We ran DFT (r2SCAN) on the calcium titanium oxide CaTi$_4$O$_9$ in No. 85 and found that its total (electronic + ionic) dielectric constant is 11.1.
When $\mathrm{Ge_{Al}}$ in TiFeRhAl intermetallic in No. 216 is calculated with r²SCAN with HSE06 band edges, the E(+1/0) - E$_{VBM}$ is 1.29 eV and the E$_{CBM}$ - E(+1/0) is 0.00 eV.
We ran DFT (r2SCAN) on SrCaAg intermetallic in No. 107 and found that its absorptive part ε$_2$ of the interband dielectric function averaged from 800 to 2500 nm is 21.
When the barium lanthanum oxide BaLa$_3$O$_3$ in No. 221 is calculated with DFT (r2SCAN), the ΔH$_f$ is -2.43 eV per atom.
We ran r²SCAN+rVV10 on RuAsTe in P21/c and found that its shear modulus is 95 GPa and its E-modulus is 231 GPa.
When (H$_3$O)Nd(SO$_4$)$_2$ in No. 14 is calculated with r²SCAN+rVV10, the atomic volume is 10.6 Å^3/atom. In the lab, it shows a volume of 11.44 Å³/atom (293 K, diffraction).
We ran PET-MAD-S 1.6 (machine-learned potential) on SrAgPb in P-62m (remark: doubtful: it relaxed to a cell whose proportions differ from the given one's by over 8%) and found that its minimum optical phonon frequency ω$_{min}$ at the Γ point (imaginary modes negative) is 53.25 1/cm.
We ran DFT (r2SCAN) on K2RhCl2F4 in I4/mmm, tetragonal and found that its number of 3p electrons per potassium atom in filled states is 6.0, its centre of gravity of the occupied K 3p states with respect to the top of the valence band is -11.82 eV, its number of 4d electrons per rhodium atom in filled states is 6.8, its centre of gravity of the occupied Rh 4d states with respect to the top of the valence band is -3.36 eV, its number of 3p electrons per chlorine atom in filled states is 5.5 and its centre of gravity of the occupied Cl 3p states with respect to the top of the valence band is -1.85 eV.